{"compound": "CaW₂O₆", "space_group": "No. 12", "method": "r2SCAN+U", "volume [A^3/atom]": 13.2}
{"compound": "SiCl2F3At", "space_group": "Cmce", "system": "at 0.5 GPa", "method": "r2SCAN+D3(BJ)-ATM", "volume [A^3/atom]": 22.4}
{"compound": "HfSn₂O₆", "space_group": "No. 148", "system": "at 2 GPa", "method": "r2SCAN+D3(BJ)", "volume [A^3/atom]": 12.9}
{"compound": "hcp Tl", "method": "LAK", "volume [A^3/atom]": 35.7, "measured": "volume 28.04 Å³/atom (5 K, diffraction)"}
{"compound": "RbNa2CuS2", "space_group": "I4/mmm", "method": "r2SCAN+rVV10", "volume [A^3/atom]": 26.5}
{"compound": "ordered MgS₀.₅Te₀.₅", "space_group": "No. 122", "system": "at 2 GPa", "method": "PBEsol", "volume [A^3/atom]": 26.3}
{"compound": "ScAl₂Si", "space_group": "No. 119", "method": "PBEsol", "volume [A^3/atom]": 16.2}
{"compound": "LaIr₂Ga₂", "space_group": "No. 139", "method": "PBEsol", "volume [A^3/atom]": 18.4}
{"compound": "Hf₂MnIr", "space_group": "No. 123", "method": "r2SCAN", "volume [A^3/atom]": 16.5}
{"compound": "Cu3Sn", "space_group": "I4/mmm", "method": "HSE06", "volume [A^3/atom]": 14.4, "measured": "Cu3Sn (Cmcm): volume 14.28 Å³/atom (293 K, diffraction)"}
{"compound": "Hf₂Al₂C", "space_group": "No. 166", "method": "HSE06", "volume [A^3/atom]": 17.8}
{"compound": "Sc₅InN₆", "space_group": "No. 123", "system": "-2% biaxial strain in the (001) plane", "method": "PET-MAD-S 1.6 (machine-learned potential)", "volume [A^3/atom]": 11.2}
{"compound": "V₈Pd", "space_group": "No. 139", "system": "at 1.5 GPa", "method": "r2SCAN+SOC", "volume [A^3/atom]": 13.3}
{"compound": "WMoAlB₂", "space_group": "No. 63", "method": "r2SCAN", "volume [A^3/atom]": 11.1}
{"compound": "FeAuSb4", "space_group": "P2/m", "system": "+3% biaxial strain in the (001) plane", "method": "PBEsol", "volume [A^3/atom]": 23.4}
{"compound": "CsSiC3", "space_group": "P-3m1", "method": "r2SCAN", "volume [A^3/atom]": 19.0}
{"compound": "Nb2Mn3Ge", "space_group": "P63/mmc", "method": "r2SCAN", "volume [A^3/atom]": 14.7}
{"compound": "CGe2Si5", "space_group": "R3m", "method": "PBEsol", "volume [A^3/atom]": 18.1}
{"compound": "ordered Cs₀.₅Rb₁.₅Te", "space_group": "No. 115", "method": "r2SCAN+D3(BJ)-ATM", "volume [A^3/atom]": 53.0}
{"compound": "Sc₂SnS", "space_group": "No. 166", "method": "PBEsol", "volume [A^3/atom]": 20.0}
{"compound": "RuSe₂", "space_group": "No. 58", "method": "r2SCAN", "volume [A^3/atom]": 18.4, "measured": "RuSe2 (Pa-3): volume 17.41 Å³/atom (diffraction)"}
{"compound": "NiAs-type MgSe", "method": "r2SCAN", "volume [A^3/atom]": 20.6}
{"compound": "NbGeAs", "space_group": "No. 129", "method": "r2SCAN+D3(BJ)", "volume [A^3/atom]": 16.7}
{"compound": "CsK₆Lu₇Hf₅O₂₄", "space_group": "No. 2", "method": "r2SCAN", "volume [A^3/atom]": 17.3}